| compound | space group | case | functional | result | experiment |
|---|---|---|---|---|---|
| Mo3Cr | Cmmm | - | r2SCAN | E_above_hull 82 meV atom⁻¹; cohesive energy Ec 5.01 eV/atom; DOS at EF 0.33 per eV per atom; bare linear specific-heat coefficient γb 3.16 mJ/(mol K²); calculated density 9.39 g/cm3 | - |
| SiOS | No. 217 | - | a learned potential, quasi-harmonic to first order, at constant pressure, without any electrons' part, on a structure that the potential relaxed and DFT didn't | molar heat capacity Cp at room temperature using a machine-learning force field 52.2 J/(mol K) | - |
| V4Ru5Si | No. 123 | - | r2SCAN | E_above_hull 55 meV atom⁻¹; cohesive energy Ec 5.89 eV/atom; DOS at EF 0.87 per eV per atom; bare linear specific-heat coefficient γb 20.4 mJ/(mol K²); calculated density 9.27 g/cm3 | - |
| ZrTaNbMoS8 | No. 25 | - | PBEsol+DMFT | linear specific heat coefficient γ 24.44 mJ/(mol K²) | - |
| La2Ru2GeSi | No. 99 | at p = 4 GPa | PBEsol+DMFT | linear specific heat coefficient γ 10.554 mJ/(mol K²) | - |
| LaCuAs2 | No. 139 | - | r2SCAN | E_above_hull 7 meV atom⁻¹; cohesive energy Ec 4.38 eV/atom; DOS at EF 0.22 per eV per atom; bare linear specific-heat coefficient γb 2.08 mJ/(mol K²); calculated density 7.02 g/cm3 | - |
| USbAs | No. 129 | - | r2SCAN | E_above_hull 23 meV atom⁻¹; cohesive energy Ec 4.40 eV/atom; DOS at EF 0.29 per eV per atom; bare linear specific-heat coefficient γb 2.01 mJ/(mol K²); calculated density 9.68 g/cm3; formation energy with SOC -0.786 eV/atom | density 9.9 g/cm³ (Cu2Sb type, X-ray density, X-ray diffraction) |
| Nb3SiTe6 | Pnma | - | r²SCAN+rVV10 | E_above_hull 0.0 meV atom⁻¹; cohesive energy Ec 4.58 eV/atom; DOS at EF 0.35 per eV per atom; bare linear specific-heat coefficient γb 8.3 mJ/(mol K²); calculated density 6.81 g/cm3; formation energy with SOC -0.557 eV/atom | density 6.991 g/cm³ (orthorhombic, single crystal, calculated from X-ray cell) |
| RhCu | No. 166 | - | r2SCAN | E_above_hull 62 meV atom⁻¹; cohesive energy Ec 4.61 eV/atom; DOS at EF 1.13 per eV per atom; bare linear specific-heat coefficient γb 5.34 mJ/(mol K²); calculated density 10.78 g/cm3 | - |
| LaRhAl4 | Cmcm | - | r2SCAN | E_above_hull 52 meV atom⁻¹; cohesive energy Ec 4.66 eV/atom; DOS at EF 0.33 per eV per atom; bare linear specific-heat coefficient γb 4.62 mJ/(mol K²); calculated density 5.01 g/cm3 | - |
| BaSr2F6 | No. 139 | - | r2SCAN | Cv(50 K) 43.2 J/(mol K); Cv(100 K) 118.8 J/(mol K); Cv(200 K) 185.4 J/(mol K); Cv(298 K) 205.2 J/(mol K); Cv(600 K) 219.6 J/(mol K); Cv(1000 K) 222.3 J/(mol K) | - |
| MgZr2In3 | No. 65 | - | r2SCAN | E_above_hull 0.0 meV atom⁻¹; cohesive energy Ec 3.78 eV/atom; DOS at EF 0.39 per eV per atom; bare linear specific-heat coefficient γb 5.52 mJ/(mol K²); calculated density 7.01 g/cm3 | - |
| CaYIn2 | No. 225 | - | r2SCAN | E_above_hull 28 meV atom⁻¹; cohesive energy Ec 3.33 eV/atom; DOS at EF 0.48 per eV per atom; bare linear specific-heat coefficient γb 4.56 mJ/(mol K²); calculated density 5.46 g/cm3 | - |
| KAu(IO3)4 | No. 1 | - | r2SCAN | Cv(50 K) 99 J/(mol K); Cv(100 K) 191 J/(mol K); Cv(200 K) 293 J/(mol K); Cv(298 K) 349 J/(mol K); Cv(600 K) 416 J/(mol K); Cv(1000 K) 436 J/(mol K) | - |
| 9R Cu | - | - | r2SCAN | lowest zone-center optical phonon frequency (negative if imaginary) 101.2 1/cm; isotropically averaged linear thermal expansion coefficient (TEC) at room temperature 14.42 ppm/°C; macroscopic Grüneisen parameter at room temperature 2.051; Cp (300 K) 24.31 J/(mol K); entropy at 298.15 K 31.74 J/(mol K) | Cu (Fm-3m): Grüneisen parameter 2 (295 K, from tabulated expansion), heat capacity 24.5 J/(mol K) (300 K); Cu (fcc, Fm-3m): standard entropy 33.3 J/(mol K) (298 K); Cu (phase not stated): linear thermal expansion coefficient 16.5 10⁻⁶/K (nominal average) |
| Nb2CSe2 | No. 166 | - | r²SCAN+rVV10 | E_above_hull 12 meV atom⁻¹; cohesive energy Ec 6.25 eV/atom; DOS at EF 0.20 per eV per atom; bare linear specific-heat coefficient γb 2.40 mJ/(mol K²); calculated density 6.75 g/cm3 | - |